Computed values

According to r2SCAN, monoclinic Yb2O6S (space group C2/c) has a fully spin-polarised energy range at the top of the valence band of 0.44 eV and an opposite-spin CBM relative to the overall CBM of 5.36 eV. According to Boltzmann equation in the hybrid HSE06, trigonal CaSiTeO6 (space group P312) has a fractional contribution of the wave-like channel to κph at T = 300 K (BTE, HSE06 force constants) of 1.15 %, a κL anisotropy (max/min) at 300 K from the HSE06 phonon BTE of 2.98, a smallest principal value of the HSE06 BTE lattice thermal conductivity tensor at 300 K of 5.96 W/mK, a mean phonon Γ/ω (HSE06, 300 K) of 0.9 % and a κl,avg (HSE06, T = 300 K) of 13.83 W/mK. According to B1WC, Cs2InBiCl6 (space group Fm-3m) has a lowest optical phonon frequency at Γ (imaginary shown as negative) of -39.89 1/cm. According to r2SCAN, rhombohedral Cs2TiI6O18 (space group R-3) (for T = 300 K) has an intragranular κ_lat along the a axis (grain size 100 nm) of 0.85 W/mK, a lattice thermal conductivity κL of an individual 100 nm crystallite along the b axis of 0.85 W/mK and a c-axis κph within one 100 nm crystallite of 1.0 W/mK. According to r2SCAN+rVV10, orthorhombic ScCoCsSe3 (space group Cmcm) has a Co quadrupolar coupling magnitude of 8.37 MHz, a maximum cobalt nuclear quadrupole resonance (NQR) frequency of 1.70 MHz, an electric field gradient Vzz at Sc of 1.64 ×10²¹ V/m², an electric field gradient asymmetry η at the scandium nucleus of 0.10, a Sc quadrupolar coupling magnitude of 8.74 MHz and a maximum scandium nuclear quadrupole resonance (NQR) frequency of 1.87 MHz. At the r2SCAN level, wurtzite-stannite MnCu2SiSe4 shows a B0 of 67 GPa. Measurements on Cu2CdGeS4 (Pmn21) find a band gap of 2.05 eV (orthorhombic wurtzite-like, quoted from earlier experiment). At the r2SCANh level, wurtzite-stannite Cu2CdGeS4 (space group Pmn21) shows a calculated band gap of 1.55 eV. According to r2SCAN, KIn(SeO3)2 (space group Pnma) has a cv at 298 K of 0.477 J/g·K. According to r2SCAN, orthorhombic Ru4MnCr (space group Amm2) has an elastic modulus c11 of 443 GPa, an elastic modulus c12 of 116 GPa, an elastic modulus c13 of 133 GPa, an elastic modulus c22 of 403 GPa, an elastic modulus c23 of 153 GPa and an elastic modulus c33 of 409 GPa. At the HISS level, the (10-10) surface of HfMo2N3 (space group P6322) (8.7 Å film) (remark: doubtful: it includes the strain energy of another functional's geometry) shows a surface formation energy of 2.60 J/m2. According to r2SCAN, BaGd2O4 (space group Fd-3m) has a Ba root mean square displacement (1D RMSD) at 0 K of 0.037 Å, a Gd root mean square displacement (1D RMSD) at 0 K of 0.032 Å and an O root mean square displacement (1D RMSD) at 0 K of 0.059 Å. At the r2SCAN+rVV10 level, tetragonal Ta3Si2(211) surface (space group P4/mbm) shows a surface formation energy of 2.42 J/m2.